First-principles data

With PET-OMAD-S (machine-learned potential), we obtain for AuAg (P4/mmm) a mean linear thermal expansivity at room temperature of 13.26 ppm/K, a heat-capacity-weighted average of the mode Grüneisen parameters at room temperature of 2.215, an isobaric heat capacity at room temperature of 50.04 J/(mol K) and a 298.15 K entropy of 87.72 J/(mol K). As measured, Au0.5Ag0.5 (alloy, Fm-3m) has a linear thermal expansion coefficient of 16.4 10⁻⁶/K (273 to 373 K, weighing in water at several temperatures).

Calculations on NaCl-type magnesium selenide (MgSe) with PET-OMAD-S (machine-learned potential) yield a mean linear thermal expansivity at room temperature of 19.70 ppm/K, a heat-capacity-weighted average of the mode Grüneisen parameters at room temperature of 1.926, an isobaric heat capacity at room temperature of 48.76 J/(mol K) and a 298.15 K entropy of 67.54 J/(mol K). Experimentally, MgSe (Fm-3m) has a heat capacity of 47.98 J/(mol K) (rock salt, 298 K) and a standard entropy of 62.76 J/(mol K) (rock salt, 298 K).